DFT results

compound & space group & case & theory & remark & result & experimental value \\
\hline
amorphous ZrO2 & - & Bi on Zr's site & hybrid DFT (HSE06) & this method failed its lab check; a learned potential made the glass & site-to-site standard deviation of the ε(+1/0) transition level relative to the valence band maximum 0.34 eV; site-to-site standard deviation of the ε(0/-1) transition level relative to the valence band maximum 0.29 eV; site-to-site standard deviation of the ε(-1/-2) transition level relative to the valence band maximum 0.31 eV; site-to-site standard deviation of the ε(+1/-1) transition level relative to the valence band maximum 0.31 eV & - \\
Ho6FeBi2 & P-62m & - & r2SCAN+rVV10 & - & V/N 27.0 Å³/atom & volume 27.00 Å³/atom (diffraction) \\
tetragonal MnAu$_{4}$ & I4/m & - & DFT (r2SCAN) & - & vibrational contribution to the free energy at 50 K 17 meV/atom; vibrational contribution to the free energy at 100 K 9 meV/atom; vibrational contribution to the free energy at 200 K -21 meV/atom; vibrational contribution to the free energy at 298 K -63 meV/atom; vibrational contribution to the free energy at 600 K -237 meV/atom; vibrational contribution to the free energy at 1000 K -528 meV/atom & - \\
CdHfAs2 & R-3m & - & DFT-LDA & - & density of states within about 0.2 eV of the Fermi energy 0.294 states/eV per atom; mean Fermi speed 5.423 10⁵ m/s & - \\
Ta4Co2C & Fd-3m & - & DFT (r2SCAN) & - & elastic tensor component C$_{11}$ 415 GPa; elastic tensor component C$_{12}$ 162 GPa; elastic tensor component C$_{44}$ 126 GPa & - \\
tetragonal HfZr$_{2}$InN & P4/mmm & - & DFT (r2SCAN) & - & average interband ε₂ between 800 and 2500 nm 31 & - \\
Ti5Fe4Cu & P4/mmm & - & DFT (r2SCAN) & - & Curie point 490 K; MFA critical temperature T$_{c}$ 654 K; T$_{CW}$ 616 K & - \\
orthorhombic ZrW$_{3}$ & Immm & - & EAM (force field) & - & compression modulus 242 GPa & - \\